Experimental results

formula	unit cell volume (measured) [Å³]
BaZn2As2 (I4/mmm, Z = 2, powder, XRD)	230